Computed values

## ScIn3S6 [P-31m]
r²SCAN+rVV10 results
formation energy: -1.06 eV per atom

## orthorhombic AcBS3 [Pna21]
DFT-r2SCAN results
formation energy: -1.60 eV per atom

## orthorhombic Ni3Al2B2 [Cmmm]
DFT-r2SCAN results
formation energy: -0.38 eV per atom

## triclinic Ba3(PSe4)(PO4) [P-1]
DFT-r2SCAN results
formation energy: -2.23 eV per atom

## orthorhombic NiAg4 [Immm]
SevenNet-l3i5 (machine-learned potential) results
formation energy: 0.15 eV per atom

## cubic Zn3Ga8 [Pm-3m]
DFT-r2SCAN results
formation energy: 0.06 eV per atom

## trigonal GaAl3As4 [P3m1]
DFT-HSE06 results
formation energy: -0.58 eV per atom

## orthorhombic AlOCl [Pmmn]
revPBE+D3 results
formation energy: -2.38 eV per atom
experiment: formation enthalpy = -794.8 kJ/mol (powder, 298 K, solution calorimetry)

## K3PrDy2S6 [C2/m]
r²SCAN+rVV10 results
formation energy: -2.18 eV per atom

## monoclinic NbCuAu3As3 [C2/m]
r²SCAN+rVV10 results
formation energy: -0.15 eV per atom

## hexagonal Mg3Y3PtCu2 [P-62m]
PET-OMat-S (machine-learned potential) results
formation energy: -0.45 eV per atom

## HfCoB4 [Cmmm]
DFT-r2SCAN results
formation energy: -0.61 eV per atom

## cubic Pb2GaNbO6 [Fm-3m]
DFT-PBEsol results
formation energy: -1.95 eV per atom

## ScMg2Rh2 [Cmmm]
DFT-r2SCAN results
formation energy: -0.63 eV per atom

## orthorhombic Ni6PdCu5 [Immm]
DFT-r2SCAN results
formation energy: 0.07 eV per atom

## tetragonal Na3Ga3SiSe8 [P422]
r²SCAN+rVV10 results
formation energy: -0.92 eV per atom

## trigonal Eu3Co2H12 [P-3m1]
DFT-r2SCAN results
formation energy: -0.51 eV per atom

## La8PSe4S3 [R-3m]
r²SCAN+rVV10 results
formation energy: -2.32 eV per atom

## Ca4Mn2Al2O11 [Fmmm]
r²SCAN+U results
formation energy: -2.91 eV per atom

## trigonal Pb3TaZr2O9 [P-3m1]
DFT-r2SCAN results
formation energy: -2.57 eV per atom

## orthorhombic CaY2Te4 [Cmcm]
r²SCAN+rVV10 results
formation energy: -1.72 eV per atom

## cubic Tl4AgNp3O12 [Im-3m]
DFT-r2SCAN results
formation energy: -2.11 eV per atom

## monoclinic C36H42Cr [C2]
r²SCAN+rVV10 results
formation energy: -0.01 eV per atom

## Cs3InCr2Cl9 [P-3m1]
r²SCAN+U+rVV10 results
formation energy: -1.75 eV per atom

## orthorhombic Au8Ga [Immm]
DFT-r2SCAN results
formation energy: -0.02 eV per atom

## hexagonal LaPt4Tl [P63mc]
DFT-r2SCAN results
formation energy: -0.75 eV per atom

## orthorhombic Zr4TaWTc4C5 [Pmmn]
DFT-r2SCAN results
formation energy: -0.60 eV per atom

## tetragonal La2Pd2PAsO2 [P4mm]
DFT-HSE06 results
formation energy: -2.04 eV per atom

## Sc2Mn5 [C2]
DFT-r2SCAN results
formation energy: -0.10 eV per atom

## tetragonal Ag16Cu8P7NS32 [I-4]
r²SCANh results
formation energy: -0.25 eV per atom

## tetragonal ZrZnGa2 [P4/mmm]
DFT-r2SCAN results
formation energy: -0.53 eV per atom

## monoclinic RbK2In3I6 [C2/m]
r²SCAN+rVV10 results
formation energy: -1.06 eV per atom